Computed values

| compound | space group | system | method | volume [Å^3/atom] | experiment |
|---|---|---|---|---|---|
| Ti2VC3 | Immm | - | PET-OMat-S (machine-learned potential) | 9.8 | - |
| Cr4O7 | P-1 | - | DFT (r2SCAN) | 9.7 | - |
| Au2Cu3 | I4/mmm | at a pressure of 12 GPa | DFT (PBEsol) | 12.8 | - |
| Ba2Mo2N5 | C2/m | - | DFT (r2SCAN) | 16.8 | - |
| Mg3Ta2Al18 | Fd-3m | - | DFT (r2SCAN) | 17.3 | - |
| α-HgI2 | P42/nmc | - | r2SCAN+rVV10 | 40.2 | volume 39.46 Å³/atom (diffraction) |
| ordered CsK1.5Na0.5H2Br | Amm2 | - | BEEF-vdW | 34.5 | - |
| InTe2 | P63/mmc | - | rVV10 | 32.3 | - |
| CrB-type YSi | Cmcm | - | DFT (LDA) | 20.6 | - |
| YRuIr | Imma | biaxial ε_∥ = +3%, (001) plane | DFT (r2SCAN) | 18.1 | - |
| ordered Sn0.5Ge0.5Se0.5Te0.5 | Pmmm | at a pressure of 4 GPa | DFT (PBEsol) | 24.7 | - |
| YAu2Zn | Fm-3m | - | DFT (r2SCAN) | 19.5 | - |